Calculated properties

Compound, Symmetry, Theory, Remark, Result, measured
ZnCu2Ge2, "P3m1, trigonal", "PET-MAD, harmonic, on a structure that the potential relaxed and DFT didn't", -, "ω_upper/ω_lower of the lowest phonon gap (MLIP, 1 if none) 1; zero-point energy from a machine-learned potential 30.7 meV/atom; vibrational entropy at 298 K by a learned potential 172.5 J/(mol K)", -
Pd3PtY2, "R-3m, rhombohedral", PBEsol+DMFT, -, Sommerfeld parameter γ 5.460 mJ/(mol K²), -
ZnCuRhSc, "F-43m, cubic", r²SCAN, -, E above hull 107 meV/atom; cohesive energy 4.21 eV per atom; Fermi-level density of states 0.57 per eV per atom; bare Sommerfeld coefficient 5.36 mJ/(mol K²); crystal density 7.80 g/cc, -
TiP, I41md, PBEsol+DMFT, -, Sommerfeld parameter γ 6.620 mJ/(mol K²), -
La5ZnTe4, I4/m, r2SCAN+rVV10, -, E above hull 11 meV/atom; cohesive energy 4.81 eV per atom; Fermi-level density of states 0.49 per eV per atom; bare Sommerfeld coefficient 11.6 mJ/(mol K²); crystal density 6.36 g/cc; energy of formation including the spin-orbit interaction -1.522 eV per atom, -
Ag2Al, Fm-3m, GGA-PBEsol, -, softest optical mode frequency at q = 0 (negative if unstable) 115.8 cm-1; isotropically averaged linear thermal expansion coefficient (TEC) at room temperature 17.75 ppm/°C; overall Grueneisen parameter (T = 300 K) 2.151; Cp at room temperature 74.25 J/(mol K); entropy at 298.15 K 120.93 J/(mol K), "Ag2Al (P63/mmc): heat capacity = 75.3 J/(mol K) (298 K); Ag2Al (P63/mmc): linear thermal expansion coefficient = 23 10⁻⁶/K (293 K, polycrystalline average derived from measured a- and c-axis expansion, X-ray diffraction)"
HfMnTlS3, "Cmcm, orthorhombic", r²SCAN, -, E above hull 70 meV/atom; cohesive energy 4.63 eV per atom; Fermi-level density of states 0.26 per eV per atom; bare Sommerfeld coefficient 3.72 mJ/(mol K²); crystal density 6.71 g/cc; energy of formation including the spin-orbit interaction -1.184 eV per atom, -
MnWP2, P63/mmc, PBEsol+DMFT, -, Sommerfeld parameter γ 39.996 mJ/(mol K²), -
Fe3Al5, P4/mmm, PBEsol+DMFT, -, Sommerfeld parameter γ 15.944 mJ/(mol K²), -
AlGa2BSb4, "P-42m, tetragonal", r²SCAN, -, softest optical mode frequency at q = 0 (negative if unstable) 70.88 cm-1; isotropically averaged linear thermal expansion coefficient (TEC) at room temperature 5.867 ppm/°C; overall Grueneisen parameter (T = 300 K) 0.764; Cp at room temperature 181.44 J/(mol K); entropy at 298.15 K 261.04 J/(mol K), -
V5Ge, "Cmmm, orthorhombic", r²SCAN, -, E above hull 48 meV/atom; cohesive energy 4.76 eV per atom; Fermi-level density of states 0.81 per eV per atom; bare Sommerfeld coefficient 11.46 mJ/(mol K²); crystal density 6.77 g/cc, -
IrY3O6, "R-3, rhombohedral", r²SCAN, -, "constant-volume heat capacity (Cv, 50 K) 29 J/(mol K); constant-volume heat capacity (Cv, 100 K) 82 J/(mol K); constant-volume heat capacity (Cv, 200 K) 159 J/(mol K); constant-volume heat capacity (Cv, 298 K) 198 J/(mol K); constant-volume heat capacity (Cv, 600 K) 234 J/(mol K); constant-volume heat capacity (Cv, 1000 K) 244 J/(mol K)", -
"amorphous iron-cobalt-nickel-phosphorus (62 at.% Fe, 14 at.% Co, 7 at.% Ni and 17 at.% P)", -, r²SCAN, a learned potential made the glass; some cells are partly ordered, vibrational entropy S_vib at room temperature 3.50 k_B per atom; zero-point energy 38.7 meV/atom, -
ordered YInSe0.5S1.5, "P3m1, trigonal", r2SCAN+rVV10, -, 50 K vibrational entropy 31.2 J/(mol K); 100 K vibrational entropy 68.8 J/(mol K); 200 K vibrational entropy 125.2 J/(mol K); 298 K vibrational entropy 162.0 J/(mol K); 600 K vibrational entropy 230.0 J/(mol K); 1000 K vibrational entropy 280.4 J/(mol K), -
MnSbTe, "P21/c, monoclinic", r2SCAN+rVV10, -, E above hull 122 meV/atom; cohesive energy 3.18 eV per atom; Fermi-level density of states 0.25 per eV per atom; bare Sommerfeld coefficient 1.80 mJ/(mol K²); crystal density 6.34 g/cc; energy of formation including the spin-orbit interaction -0.253 eV per atom, -
IrTiO4, "Cmmm, orthorhombic", r²SCAN, -, E above hull 72 meV/atom; cohesive energy 5.93 eV per atom; Fermi-level density of states 0.38 per eV per atom; bare Sommerfeld coefficient 5.34 mJ/(mol K²); crystal density 7.94 g/cc; energy of formation including the spin-orbit interaction -2.087 eV per atom, -
Rh2MgP, "Cmcm, orthorhombic", "r2SCAN, quasi-harmonic to first order, at constant pressure, with the electrons' part, if any", -, Cp(300 K) from r2SCAN 94.0 J/(mol K), -
PdNiCo, "I4mm, tetragonal", r²SCAN, -, E above hull 65 meV/atom; cohesive energy 4.45 eV per atom; Fermi-level density of states 0.74 per eV per atom; bare Sommerfeld coefficient 5.22 mJ/(mol K²); crystal density 10.17 g/cc, -
Bi2Sr2Se5, "P-3m1, trigonal", r2SCAN+rVV10, -, 50 K vibrational entropy 63.9 J/(mol K); 100 K vibrational entropy 165.6 J/(mol K); 200 K vibrational entropy 303.3 J/(mol K); 298 K vibrational entropy 388.8 J/(mol K); 600 K vibrational entropy 543.6 J/(mol K); 1000 K vibrational entropy 657.9 J/(mol K), -
RuMg4, "I4/m, tetragonal", r²SCAN, -, E above hull 51 meV/atom; cohesive energy 2.65 eV per atom; Fermi-level density of states 0.43 per eV per atom; bare Sommerfeld coefficient 5.00 mJ/(mol K²); crystal density 3.53 g/cc, -
Y5CS5, "C2/m, monoclinic", r²SCAN, -, E above hull 19 meV/atom; cohesive energy 5.99 eV per atom; Fermi-level density of states 0.19 per eV per atom; bare Sommerfeld coefficient 5.0 mJ/(mol K²); crystal density 4.21 g/cc, -
VMgSrF6, "P-31c, trigonal", r2SCAN+U, -, 50 K vibrational entropy 17.1 J/(mol K); 100 K vibrational entropy 59.4 J/(mol K); 200 K vibrational entropy 146.7 J/(mol K); 298 K vibrational entropy 217.8 J/(mol K); 600 K vibrational entropy 360.9 J/(mol K); 1000 K vibrational entropy 472.5 J/(mol K), -
amorphous Sb43Ge22Te35, -, r2SCAN+rVV10, a learned potential made the glass, vibrational entropy S_vib at room temperature 5.65 k_B per atom; zero-point energy 19.7 meV/atom, -
NbO, "R-3m, rhombohedral", GGA-PBEsol, -, softest optical mode frequency at q = 0 (negative if unstable) 252.8 cm-1; isotropically averaged linear thermal expansion coefficient (TEC) at room temperature 9.972 ppm/°C; α⊥c(300 K) 11.09 ppm/°C; αc at room temperature 7.730 ppm/°C; overall Grueneisen parameter (T = 300 K) 2.468; Cp at room temperature 43.52 J/(mol K), "NbO (Pm-3m): linear thermal expansion coefficient = 4.8 10⁻⁶/K (295 to 1123 K, quoted in a table), heat capacity = 9.86 cal/(mol K) (298 K)"